Simulation summary

* Ca₅Pd₂Bi in I4/mcm: DFT (LDA) formation energy -0.72 eV/atom
* BaCo₂P₂ in I4/mmm: DFT (r2SCAN) formation energy -0.86 eV/atom
* AcZnPO in P4/nmm: DFT (r2SCAN) formation energy -2.06 eV/atom
* IClO₄ in C2/c: r2SCAN+D4 formation energy 0.13 eV/atom
* Cs₂PbF₄ in Pbcn: DFT (r2SCAN) formation energy -2.75 eV/atom
* Fe₆ZnGa in R-3m: DFT (r2SCAN) formation energy -0.01 eV/atom
* LiBO2 in Pmc21: hybrid DFT (HSE06) formation energy -2.41 eV/atom [measured: LiBO2 (P21/c): formation enthalpy = -1022 kJ/mol, or -2.648 eV per atom (at 298 K)]
* LiOsGe in Pnma: DFT (r2SCAN) formation energy -0.06 eV/atom